antifluorite K$_{2}$Se (#225) | AM05 | volume 38.0 Å³ per atom [observed: volume = 37.69 Å³/atom (diffraction)]
tetragonal LiTi$_{2}$Ir$_{4}$ (#123) | DFT (r2SCAN) | volume 14.8 Å³ per atom
cubic ZrNi$_{2}$Sn (#225) | DFT (LDA) | volume 14.6 Å³ per atom [observed: volume = 15.38 Å³/atom (diffraction)]
tetragonal NiSi$_{3}$P$_{4}$ (#121), under biaxial strain of -1% in the (001) plane | DFT (LDA) | volume 16.7 Å³ per atom [observed: unstrained NiSi3P4 (I-42m): volume = 17.22 Å³/atom (diffraction)]
griceite (LiF) | PET-OMAD-S (machine-learned potential) | volume 8.0 Å³ per atom [observed: volume = 8.17 Å³/atom (diffraction)]
monoclinic HgZn$_{3}$Te$_{4}$ (#8) | PET-MAD-S 1.6 (machine-learned potential) | volume 30.2 Å³ per atom
c-Si | r2SCAN+rVV10 | volume 20.1 Å³ per atom [observed: volume = 20.02 Å³/atom (298 K, diffraction)]
orthorhombic Zr$_{2}$V$_{2}$MnAl (#63) | DFT (r2SCAN) | volume 17.2 Å³ per atom
K3CoO4 (I-42m) | r2SCAN+U | volume 18.0 Å³ per atom
orthorhombic BaPbLaF$_{7}$ (#44) | DFT (r2SCAN) | volume 16.0 Å³ per atom
hexagonal Au$_{2}$CuIn (#187) | DFT (PBEsol) | volume 17.0 Å³ per atom
rhombohedral RbScS$_{2}$ (#166) | DFT (PBEsol) | volume 23.5 Å³ per atom [observed: volume = 23.98 Å³/atom (293 K, diffraction)]
tetragonal Pt$_{7}$Al (#123) | DFT (r2SCAN) | volume 15.0 Å³ per atom
orthorhombic Ti$_{3}$Tc (#71) | DFT (r2SCAN) | volume 16.1 Å³ per atom
trigonal RuIrAgCu (#156) | DFT (PBEsol) | volume 14.0 Å³ per atom
half-Heusler ZrPtSn | r2SCAN+rVV10 | volume 21.4 Å³ per atom